Simulation summary

r²SCAN gives benitoite-type BaTiSi3O9 a refractive indices for light polarised (across c) of 1.755 and a refractive indices for light polarised (along c) of 1.801. Experimentally, it has a refractive index of 1.757 (at 589 nm, in the basal plane, visible-light mineral optics) and a refractive index of 1.804 (at 589 nm, along c, visible-light mineral optics).
r²SCAN gives SrTiTeO6 [P312] a refractive indices for light polarised (across c) of 2.031 and a refractive indices for light polarised (along c) of 1.725.
r²SCAN and r²SCAN+rVV10 gives LiInSe2 [Pna21] a refractive indices for light polarised (along a) of 2.310, a refractive indices for light polarised (along b) of 2.278 and a refractive indices for light polarised (along c) of 2.321. As measured, it has a refractive index of 2.2988 (single crystal, at 2000 nm, greatest principal value, as-grown crystal, n_Z) and a refractive index of 2.2522 (single crystal, at 10000 nm, middle principal value, as-grown crystal, n_Y).
r²SCAN predicts that HgBeTe2 [Pmc21] has a refractive indices for light polarised (along a) of 2.975, a refractive indices for light polarised (along b) of 3.088 and a refractive indices for light polarised (along c) of 3.067.
r²SCAN and r²SCAN+rVV10 gives BaHgS2 [Pmc21] a refractive indices for light polarised (along a) of 2.453, a refractive indices for light polarised (along b) of 2.475 and a refractive indices for light polarised (along c) of 2.493.
r²SCAN gives LaWBO6 [P21] a refractive indices for light polarised (at θ = 2° from z and φ = 180° from x) of 1.912, a refractive indices for light polarised (at θ = 88° from z and φ = 0° from x) of 1.953 and a refractive indices for light polarised (along b) of 1.961.
r²SCAN gives HgCd2S3 [Cmc21] a refractive indices for light polarised (along a) of 2.506, a refractive indices for light polarised (along b) of 2.511 and a refractive indices for light polarised (along c) of 2.528.
r²SCAN and r²SCAN+rVV10 predicts that Ag2SiSe3 [Cmc21] has a refractive indices for light polarised (along a) of 2.683, a refractive indices for light polarised (along b) of 2.733 and a refractive indices for light polarised (along c) of 2.851.